Simulation summary

Within PBEsol, BaPdN (P42/mmc) is found to have a volume of 20.3 Å³/atom. Within r2SCAN+rVV10, KMnNpSe3 (P2_1/m) is found to have a volume of 29.4 Å³/atom. WCo2 (Immm) was studied in PBEsol, where its volume equals 11.9 Å³/atom. C16H13BrO2 (P2_1) was studied in r2SCAN+rVV10, where its volume equals 9.9 Å³/atom. Within PBEsol, Mo (Im-3m) is found to have a volume of 15.3 Å³/atom. Measurements on it find a volume of 15.57 Å³/atom (diffraction). Within r2SCAN+U, a random solid solution of Sr2V0.75Ti0.25O4 (I4/mmm) is found to have a volume of 13.4 Å³/atom. Within r2SCAN+rVV10, K3NaU2S6 (C2/m) is found to have a volume of 26.1 Å³/atom. Within MACE-MPA-0 (machine-learned potential), zinc tantalate (C2/m) is found to have a volume of 12.7 Å³/atom. Experiment gives ZnTa2O6 (Pbcn) a volume of 11.32 Å³/atom (diffraction).